DFT results

Task: estimate the DFT (PBEsol) result for rock-salt YN in Fm-3m.
Answer: mean linear thermal expansivity at 300 K 8.233 ppm/°C, average Grüneisen parameter at 300 K 1.754, molar heat capacity at constant pressure and 300 K 42.08 J/(mol K) and absolute entropy at 298.15 K 41.92 J/(mol K)
Experiment gives it a heat capacity of 39.3 J/(mol K) (298 K) and a standard entropy of 37.67 J/(mol K) (298 K).

Task: estimate the PET-OMAD-S (machine-learned potential) result for C4 Nb3 Ti1 in Pm-3m.
Answer: mean linear thermal expansivity at 300 K 7.755 ppm/°C, average Grüneisen parameter at 300 K 2.173, molar heat capacity at constant pressure and 300 K 149.44 J/(mol K) and absolute entropy at 298.15 K 138.24 J/(mol K)

Q: What does PET-OMAD-S (machine-learned potential) give for rock salt niobium carbide (NbC) (pressurized to 2 GPa)?
A: The mean linear thermal expansivity at 300 K is 9.330 ppm/°C, the average Grüneisen parameter at 300 K is 2.680, the molar heat capacity at constant pressure and 300 K is 38.48 J/(mol K) and the absolute entropy at 298.15 K is 40.60 J/(mol K).
Experiment gives NbC (B1, Fm-3m) at ambient pressure a heat capacity of 36.8 J/(mol K). Experiment gives NbC (Fm-3m) at ambient pressure a standard entropy of 35.4 J/(mol K) (298 K). Experiment gives NbC (NaCl type, Fm-3m) at ambient pressure a linear thermal expansion coefficient of 7.02 10⁻⁶/K (273 to 1273 K).

Task: estimate the PET-OMAD-S (machine-learned potential) result for C1 Hf4 N3 in Pm-3m.
Answer: mean linear thermal expansivity at 300 K 6.144 ppm/°C, average Grüneisen parameter at 300 K 1.727, molar heat capacity at constant pressure and 300 K 156.24 J/(mol K) and absolute entropy at 298.15 K 170.48 J/(mol K)

Task: estimate the PET-OMAD-S (machine-learned potential) result for zirconium silicate (ZrSiO4) in I41/amd.
Answer: mean linear thermal expansivity at 300 K 2.819 ppm/°C, average Grüneisen parameter at 300 K 0.686, molar heat capacity at constant pressure and 300 K 101.46 J/(mol K) and absolute entropy at 298.15 K 86.94 J/(mol K)
Experimentally, it has a linear thermal expansion coefficient of 4.5 10⁻⁶/K (zircon, 293 to 1273 K), a Grüneisen parameter of 1.071 (zircon, 298 K), a heat capacity of 98.8 J/(mol K) (zircon, 298 K) and a standard entropy of 84 J/(mol K) (zircon, 298 K).

Q: What does PET-OMAD-S (machine-learned potential) give for Al1 Ga1 Li2 Te4 in I-4?
A: The mean linear thermal expansivity at 300 K is 14.01 ppm/°C, the average Grüneisen parameter at 300 K is 0.914, the molar heat capacity at constant pressure and 300 K is 186.00 J/(mol K) and the absolute entropy at 298.15 K is 297.76 J/(mol K).

Task: estimate the DFT (PBEsol) result for rock salt lithium chloride (LiCl).
Answer: mean linear thermal expansivity at 300 K 40.92 ppm/°C, average Grüneisen parameter at 300 K 1.853, molar heat capacity at constant pressure and 300 K 48.98 J/(mol K) and absolute entropy at 298.15 K 57.48 J/(mol K)
Measurements on it find a linear thermal expansion coefficient of 44.76 10⁻⁶/K (cubic, X-ray lattice constants), a Grüneisen parameter of 1.809 (rock salt, 295 K), a heat capacity of 48 J/(mol K) (298.15 K, evaluated compilation) and a standard entropy of 59.3 J/(mol K) (cubic, 298 K).

Task: estimate the PET-OMAD-S (machine-learned potential) result for ordered CuI0.75Br0.25 in P-43m.
Answer: mean linear thermal expansivity at 300 K 15.06 ppm/°C, average Grüneisen parameter at 300 K 1.402, molar heat capacity at constant pressure and 300 K 49.46 J/(mol K) and absolute entropy at 298.15 K 89.04 J/(mol K)

Task: estimate the DFT (PBEsol) result for O3 Te1 Zn4 in P-43m.
Answer: mean linear thermal expansivity at 300 K 8.424 ppm/°C, average Grüneisen parameter at 300 K 1.065, molar heat capacity at constant pressure and 300 K 178.24 J/(mol K) and absolute entropy at 298.15 K 234.64 J/(mol K)

Task: estimate the PET-OMAD-S (machine-learned potential) result for B6 Hf1 V2 in R-3m.
Answer: mean linear thermal expansivity at 300 K 6.334 ppm/°C, average Grüneisen parameter at 300 K 1.510, molar heat capacity at constant pressure and 300 K 140.94 J/(mol K) and absolute entropy at 298.15 K 106.92 J/(mol K)

Task: estimate the PET-OMAD-S (machine-learned potential) result for cubic BAs in F-43m.
Answer: mean linear thermal expansivity at 300 K 3.885 ppm/°C, average Grüneisen parameter at 300 K 0.738, molar heat capacity at constant pressure and 300 K 34.82 J/(mol K) and absolute entropy at 298.15 K 32.66 J/(mol K)
When it is measured, the linear thermal expansion coefficient is 3.85 10⁻⁶/K (cubic, X-ray diffraction), the Grüneisen parameter is 0.84 (300 K, from expansion and specific heat), the heat capacity is 32.382 J/(mol K) (298.15 K) and the standard entropy is 31.5 J/(mol K) (298 K).

Task: estimate the DFT (PBEsol) result for ordered Hf0.5Ti0.5C in P4/mmm.
Answer: mean linear thermal expansivity at 300 K 5.949 ppm/°C, average Grüneisen parameter at 300 K 1.672, molar heat capacity at constant pressure and 300 K 36.86 J/(mol K) and absolute entropy at 298.15 K 32.60 J/(mol K)

Task: estimate the DFT (PBEsol) result for tetragonal germanium dioxide (GeO2).
Answer: mean linear thermal expansivity at 300 K 5.603 ppm/°C, average Grüneisen parameter at 300 K 1.226, molar heat capacity at constant pressure and 300 K 52.35 J/(mol K) and absolute entropy at 298.15 K 42.30 J/(mol K)
When it is measured, the linear thermal expansion coefficient is 4.51 10⁻⁶/K (tetragonal, 300 K, directional average), the Grüneisen parameter is 1.166 (rutile, 293 K, thermal, from Hill average bulk modulus, ultrasonic pulse), the heat capacity is 50.166 J/(mol K) (crII, 298.15 K) and the standard entropy is 9.5 cal/(mol K) (tetragonal, 298 K).

Task: estimate the PET-OMAD-S (machine-learned potential) result for rock salt cesium chloride (CsCl).
Answer: mean linear thermal expansivity at 300 K 43.70 ppm/°C, average Grüneisen parameter at 300 K 1.871, molar heat capacity at constant pressure and 300 K 52.86 J/(mol K) and absolute entropy at 298.15 K 105.44 J/(mol K)
In experiments on CsCl (Pm-3m), the Grüneisen parameter is 2.04, the heat capacity is 52.5 J/(mol K) (298.15 K, evaluated compilation) and the standard entropy is 101.17 J/(mol K) (298 K). In experiments on CsCl (cubic, Pm-3m), the linear thermal expansion coefficient is 45 10⁻⁶/K.

Task: estimate the PET-OMAD-S (machine-learned potential) result for Bi2 Se1 Te3 Tl2 in Cm.
Answer: mean linear thermal expansivity at 300 K 20.69 ppm/°C, average Grüneisen parameter at 300 K 1.543, molar heat capacity at constant pressure and 300 K 202.96 J/(mol K) and absolute entropy at 298.15 K 439.60 J/(mol K)

Task: estimate the DFT (PBEsol) result for B2 Mo0.5W0.5 (MoW).
Answer: mean linear thermal expansivity at 300 K 4.693 ppm/°C, average Grüneisen parameter at 300 K 1.692, molar heat capacity at constant pressure and 300 K 47.70 J/(mol K) and absolute entropy at 298.15 K 61.12 J/(mol K)